formula; symmetry; case; theory; remark; top optical phonon [cm-1]; experimental value
trigonal Sn3GeS2Se6; P3m1; +2.4% [1-100] uniaxial strain; rVV10; without LO-TO splitting; 286; -
tetragonal SnGe4Si; I-4m2; -; GGA-PBEsol; without LO-TO splitting; 370; -
MgSiP2; Pna21; -; GGA-PBEsol; without LO-TO splitting; 493; -
Hf4CoNi3Si4; Pm; -; MACE-MPA-0 (machine-learned potential); without LO-TO splitting; 388; -
monoclinic Al2Se2ClBr; Cm; lattice parameters set to Al2Te2ClBr values; PBEsol+D3(BJ)-ATM; without LO-TO splitting; 532; -
tetragonal PbSn4SeTe4; I4mm; -; PET-OMAD-S (machine-learned potential); without LO-TO splitting; 120; -
orthorhombic Na2HoWO4(PO4); Ibca; -; r2SCAN meta-GGA; without LO-TO splitting; 1150; -
V4ZnCuC2; P-6m2; -; GGA-PBEsol; without LO-TO splitting; 743; -
Ga3SiCN3; Pm; -; r2SCAN+D3(BJ)-ATM; without LO-TO splitting; 803; -
wurtzite zinc oxide; -; +2% [11-20] uniaxial strain; GGA-PBEsol; without LO-TO splitting; 525; unstrained ZnO (P63mc): highest zone-centre phonon = 551.7 cm⁻¹ (single crystal, 10 K, inelastic neutron scattering)
B1 magnesium oxide; -; -; r2SCAN+D3; without LO-TO splitting; 413; highest zone-centre phonon = 396 cm⁻¹ (rocksalt, single crystal, 300 K, infrared spectroscopic ellipsometry)
monoclinic La2TlO4F; C2/m; -; SevenNet-0 (machine-learned potential); without LO-TO splitting; 448; -
rhombohedral IrNb3(PO4)6; R3; -; r2SCAN meta-GGA; without LO-TO splitting; 1235; -
trigonal BTeF; P3m1; -; PET-MAD-S 1.6+D3(BJ) (machine-learned potential); without LO-TO splitting; 1161; -
rhombohedral CaCu2In; R-3m; -; GGA-PBEsol; without LO-TO splitting; 211; -
orthorhombic Pd2Se3; Cmcm; -; r2SCAN+rVV10; without LO-TO splitting; 262; -